Computed values

When a Pd_Cu center in Cu4 Hf1 Mg1 (F-43m) (1 in 16) is calculated with GGA-PBEsol, the density of states within about 0.4 eV of the Fermi level is 0.464 states/eV per atom.

We ran r2SCAN+D3(BJ) on Nb2Pt2S4TeSe3 (P1) and found that its density of states within about 0.4 eV of the Fermi level is 0.463 states/eV per atom and its energy of mixing from NbPtS2Se2 and NbPtS2Te2 in the Cm structure is -7.843 meV/atom.

We ran BEEF-vdW on La6FeCoC8 (P-1) and found that its density of states within about 0.4 eV of the Fermi level is 0.453 states/eV per atom.

When platinum-site vanadium in Al3 Pt2 (P-3m1) (1 in 18) is calculated with r²SCAN, the density of states within about 0.4 eV of the Fermi level is 0.216 states/eV per atom, the spin polarisation near the Fermi level is 7.21 %, the net spin moment of the cell is 3.82 μB and the largest spin moment on one atom is 2.645 μB.

We ran HISS on Y3ScGa2Se6 (Cm) (+1.6% biaxial strain in the (100) plane, other dimensions held) and found that its density of states within about 0.4 eV of the Fermi level is 0.392 states/eV per atom, its energy relative to the unstrained cell is 5.057 meV/atom and its mean in-plane stress, positive in tension is 2.017 GPa.

When ordered Ti3ZnAl1.5In0.5 (I4mm) is calculated with r²SCAN, the density of states within about 0.4 eV of the Fermi level is 0.817 states/eV per atom, the highest zone-centre vibration of the computed cell is 336.4 cm⁻¹ and the energy of mixing from Ti3ZnAl2 and Ti3ZnIn2 in the P4/mmm structure is 3.404 meV/atom.

We ran HSE06 on a neutral La vacancy in La3ZrSb5 (P63/mcm) (36-atom cell) and found that its density of states within about 0.4 eV of the Fermi level is 0.354 states/eV per atom.

When a neutral Cu_Ni center in Cu2 Ni1 Si1 (I-4m2) (32-atom cell) is calculated with HSE06, the density of states within about 0.4 eV of the Fermi level is 0.283 states/eV per atom.

When Ag3 Ba1 O6 Pb2 (C2/m) is calculated with HSE06, the density of states within about 0.4 eV of the Fermi level is 0.148 states/eV per atom.

When Mn1 Sn2 (I4/mcm) is calculated with BEEF-vdW, the density of states within about 0.4 eV of the Fermi level is 0.683 states/eV per atom, the spin polarisation near the Fermi level is -23.20 % and the largest spin moment on one atom is 2.799 μB. Experimentally, it has an ordered moment of 2.33 μB (for Mn, neutron diffraction).

We ran r²SCAN on a Ca_La center (next to 6 La and 6 Sc) in La2 Sc1 (R32) (1 in 16) and found that its density of states within about 0.4 eV of the Fermi level is 1.511 states/eV per atom.

When Pd1 Se2 (Pa-3) (at 6 GPa) is calculated with HSE03, the density of states within about 0.4 eV of the Fermi level is 0.487 states/eV per atom.